Formula; Symmetry; Case; lab value; Method; Static dielectric constant
tetragonal WCaO4; -; under +1.5% shear between [001] and [110]; unstrained WCaO4 (I41/a): static permittivity = 10.7 (powder, microwave permittivity measurement); r²SCAN; 10
KAgS; Cmcm; -; -; r2SCANh; 7